BaSi$_2$P$_2$ in P4$_2$mc, no. 105, C-on-P substitution by r2SCAN with HSE06 band edges → acceptor level (1−/0) above E$_v$ 0.21 eV, acceptor level (1−/0) below E$_c$ 1.12 eV
Ti$_2$TaGe$_6$ in C222, no. 21 by r2SCAN → absolute value of eQV_zz/h at the tantalum nucleus 269 MHz, highest Ta NQR frequency 57.1 MHz
Co$_3$Pd in I4/mmm, no. 139 by r2SCAN → fractional change in magnetic moment per fractional change in volume 0.37, bulk modulus 195 GPa
AgBSe$_2$ in I$\bar{4}$2d, no. 122 by PET-OMAD-S (machine-learned potential) (remark: doubtful: the cell is unstable against strain in DFT) → C$_{11}$ 119.4 GPa, C$_{12}$ 75.53 GPa, C$_{13}$ 67.38 GPa, C$_{33}$ 88.22 GPa, C$_{44}$ -105.7 GPa
Ti$_2$Mn$_2$FeSn in P$\bar{3}$m1, no. 164 by r2SCAN → maximum magnetic moment on an individual atom 3.14 μ_B, saturation magnetic polarisation J$_s$ 0.73 T, magnitude of the spin polarisation P at the Fermi energy 48 %, energy gain of the FM state over the most stable alternative spin configuration 107 meV per magnetic atom
osmium disilicide in P4/mmm, no. 123 by LDA → E$_{form}$ -0.27 eV/atom [experiment: OsSi2 (Cmce): formation enthalpy -114.7 kJ/mol]
Ca$_8$Co in Fm$\bar{3}$m, no. 225 by LDA → average volume per atom 33.6 Å3/atom
BaB$_2$GeO$_6$ in R$\bar{3}$, no. 148, Al-on-Ge substitution, substituted fraction x = 1/7 by r2SCAN+rVV10 → net spin magnetization integrated over the cell 1 μ_B, largest local spin magnetic moment μ$_{spin}$ 0.080 μ_B
LuSc3(BO3)4 in P-1 by r2SCAN → Lu 5d orbital occupancy per atom 1.1, normalized first moment of the occupied Lu 5d projected density of states about the VBM -3.30 eV, Lu 4f orbital occupancy per atom 14, normalized first moment of the occupied Lu 4f projected density of states about the VBM -1.59 eV, Sc 3d orbital occupancy per atom 1.1, normalized first moment of the occupied Sc 3d projected density of states about the VBM -3.03 eV
CsFeAlH$_6$ in P312, no. 149 by r2SCAN → basal-plane hole effective mass 8.4 m_0, hole mass parallel to the c-axis 16 m_0
MoMn2Al in P4/mmm, (110) surface, 8.3 Å film by PBEsol → WF 4.82 eV
gold(I) fluoride in Pnma, no. 62 by HSE06 → theoretical E$_g$ 0.19 eV
SiGe, Zr diffusing interstitially, ordered zinc-blende, +1 charge state, unpaired electrons: 3 by RPA+ on HSE06's orbitals (remark: If the spin changes on the way, to 1 unpaired electrons, the barrier in r2SCAN could be as low as 1.99 eV; If the spin changes on the way, to 1 unpaired electrons, the barrier in HSE06 could be as low as 2.05 eV) → migration energy E$_m$ for 3D transport 2.47 eV
NaF$_5$ in I4$_1$/amd, no. 141 by HLE17 → theoretical minimum direct band gap 1.233 eV
Ag$_3$SbTe$_4$ in C2/m, no. 12 by MS0 → E$_{form}$ -0.07 eV/atom
BaSb$_3$ in C2/m, no. 12 by r2SCAN+rVV10 → B$_0$ 32 GPa
YNbO4 in P2/c by r2SCAN+D3(BJ)-ATM → directionally averaged hole effective mass (harmonic mean) 1.778 m_0
cubic Ca$_3$AsN by GW (G0W0@r2SCAN) → theoretical direct gap E$_g$^dir 1.97 eV, VBM quasiparticle weight Z 0.75, Z factor at the conduction band edge 0.78, theoretical band gap with SOC 1.93 eV, theoretical smallest direct gap including spin–orbit coupling (SOC) 1.93 eV
Sc$_2$NiCu in P4/mmm, no. 123 by r2SCAN → B$_0$ 105 GPa
Ag$_3$Pd$_3$Se$_8$ in R$\bar{3}$m, no. 166 by r2SCAN → mean atoms-in-molecules (AIM) charge on Ag 0.36 e, mean atoms-in-molecules (AIM) charge on Pd 0.34 e, mean atoms-in-molecules (AIM) charge on Se -0.26 e
Pr$_2$GaSbO$_7$ in Imma, no. 74 by r2SCAN shifted to the HSE06 gap (remark: 4f levels left out) → photon energy at which the direct absorption coefficient reaches 1 μm⁻¹ 4.21 eV, theoretical absorption onset energy minus bandgap 0.30 eV, photon energy at which the direct absorption coefficient reaches 10 μm⁻¹ 5.26 eV, absorption coefficient at 589 nm from direct transitions 0.00 per μm, ideal solar cell efficiency η (thickness L = 0.5 μm, direct absorption) 0.0 %
C14H15N3 in Cc by r2SCAN+rVV10 → conduction-band effective mass 5.20 m_0
ZrRhCu in Pnma, no. 62 by r2SCAN → total magnetic moment per atom 0.00 Bohr magnetons per atom
NiAs-type VS in P63/mmc, at 7.5 GPa by SevenNet-l3i5 (machine-learned potential) → average volume per atom 12.8 Å3/atom [experiment: VS (P63/mmc) at ambient pressure: volume 14.21 Å³/atom (diffraction)]